DFT results

Crystal  Space group  Case  experiment  Functional  Remark  Result
Mg3FeRh4  Pmmm  -  -  DFT (r2SCAN)  -  states at the Fermi level 0.33 per eV per atom
Ca2AuN  Cmcm  -  -  DFT (r2SCAN)  -  mean phonon frequency (Ca) 203 cm-1; mean phonon frequency (Au) 56 cm-1; mean phonon frequency (N) 358 cm-1
RbCeHg2I8  P-1  -  -  r²SCAN+U  -  magnetisation 0.020 T
Zn3WN4  Pmn21  W vacancy defect  -  r²SCAN with HSE06 band edges  further charges may be stable  unpaired electrons (charge -4) 2
UMoO6  P21/c  -  -  hybrid DFT (HSE06)  -  lattice thermal conductivity in its best direction at 300 K by the Boltzmann equation in HSE06 1.01 W/(m K)
Au3In2Sn  Immm  -  -  DFT (r2SCAN)  -  electrons per atom (filled shells, Au 5d) 9.6; band centre from the Fermi level (filled shells, Au 5d) -4.78 eV; electrons per atom (filled shells, In 5s) 1.5; band centre from the Fermi level (filled shells, In 5s) -5.11 eV; electrons per atom (filled shells, In 5p) 1.8; band centre from the Fermi level (filled shells, In 5p) -3.74 eV
CeCr2IO8  Cmmm  -  -  DFT (r2SCAN)  -  states at the Fermi level 0.16 per eV per atom
Cs7Au5O2  Immm  mobile holes (h⁺)  -  HSE06 + SOC  -  Seebeck coefficient at 900 K (doping 1e+18 per cm³) 694 μV/K; Seebeck coefficient at 900 K (doping 1e+19 per cm³) 495 μV/K; Seebeck coefficient at 900 K (doping 1e+20 per cm³) 296 μV/K; Seebeck coefficient at 900 K (doping 1e+21 per cm³) 89 μV/K
LaRhAl5  P4/mmm  -  -  DFT (r2SCAN)  -  permittivity at 633 nm (ε1) -0.14; permittivity at 633 nm (ε2) 20
Pt5SiSb  P4/mmm  -  -  DFT (r2SCAN)  -  shear modulus 25.5 GPa; Young's modulus 73.4 GPa; Poisson ratio 0.44; density 16.5 g/cm³; hydrostatic bulk modulus 209 GPa; universal anisotropy index 31
LuGeTe  P4/nmm  -  -  DFT-PBEsol  -  bulk modulus 69 GPa
Bi3SbO2Se4  Cm  -  -  DFT (r2SCAN)  -  volume 25.1 Å³/atom
Sr2Cu5F14  C2/c  -  -  r²SCAN shifted to the HSE06 gap  -  refractive index at long wavelengths 1.54; electronic permittivity 2.38; refractive index at 589 nm 1.56; birefringence at long wavelengths 0.045; birefringence at 589 nm 0.051; Abbe number 51
LaCoIn5  P4/mmm  -  -  DFT (r2SCAN)  -  highest phonon frequency 186 cm-1; mean phonon frequency 111 cm-1; Debye temperature of the mean phonon frequency 212 K; widest phonon gap 0 cm-1; zero point energy 20.6 meV/atom; isochoric specific heat at 298 K 0.220 J/(g K)
SrZn2InGa(010) surface  Imm2  thickness t = 8.7 Å  -  BLYP  doubtful: it includes the strain energy of another functional's geometry  surface energy 0.59 J/m2
Li6ZnO4  P42/nmc  -  -  DFT (r2SCAN)  -  mean phonon frequency (Li) 456 cm-1; mean phonon frequency (Zn) 188 cm-1; mean phonon frequency (O) 397 cm-1
Zr2Cu2In  Cmmm  -  -  DFT (r2SCAN)  -  net moment 0.00 μB/atom
MoPt6Ni5  -  (001) film, about 11 Å thick ({110} on the underlying tetragonal axes)  -  DFT (LDA)  -  work function 5.34 eV
FeAu5  P-62m  -  -  DFT (r2SCAN)  -  energy of formation 0.06 eV/atom
MnAl  Pm-3m  +1.6% biaxial strain in the (110) plane  -  optPBE-vdW  -  lowest optical phonon at the zone centre (negative if imaginary) 297.0 cm⁻¹
half-Heusler HfNiSn  F-43m  -  band gap = 0.49 eV (roughly, above 200 K, from the activation of conduction, on a single crystal)  hybrid DFT (HSE06)  -  theoretical least direct gap 1.50 eV; theoretical band gap with spin-orbit coupling 0.40 eV
Mg2CuAgBi2  Pm  -  -  DFT (r2SCAN)  -  states at the Fermi level 0.15 per eV per atom
InAsF6  R-3  -  -  hybrid DFT (HSE06)  -  theoretical band gap 4.51 eV
tetragonal PbTiO3  P4mm  Pb-site Bi  -  hybrid DFT (HSE06)  further charges may be stable  emission width at 300 K (hole capture at charge 0) 0.59 eV
chromium aluminum carbide (0001)/Ca3SnO(110) contact  -  -  -  r²SCAN+rVV10 with HSE06 band edges  this method failed a lab check: a barrier's change between two metals on one substrate  electron barrier 0.54 eV; hole barrier -0.30 eV
BaLaZnRuO6  I-4  -  -  DFT (r2SCAN)  -  mean Bader charge (Ba) 1.58 e; mean Bader charge (La) 2.18 e; mean Bader charge (Zn) 1.40 e; mean Bader charge (Ru) 2.06 e; mean Bader charge (O) -1.20 e
zinc-blende ZnS  F-43m  Sb on S's site  -  r²SCAN with HSE06 band edges  -  transition level above valence band (+2/+1) 0.28 eV; transition level below conduction band (+2/+1) 3.09 eV; transition level above valence band (0/-1) 1.64 eV; transition level below conduction band (0/-1) 1.73 eV
L1₁-ordered PtCu  -  -  -  DFT (r2SCAN)  -  phonon-limited resistivity at 300 K 3.4 μΩ cm
Hf2WAu  P4/mmm  -  -  vdW-DF3-opt2  -  lowest optical phonon at the zone centre (negative if imaginary) 93.54 cm⁻¹
BiMn2O6  P-31m  -  -  r²SCAN+U  -  shear modulus 90 GPa; Young's modulus 231 GPa
Ca3Pd5Ga6  Pmmn  -  -  DFT (r2SCAN)  -  states at the Fermi level 0.47 per eV per atom
Rb2YPaTe4  P2/m  -  -  r²SCAN+rVV10  -  sizes of spin moments (with spin-orbit coupling, Pa) 1.35 μB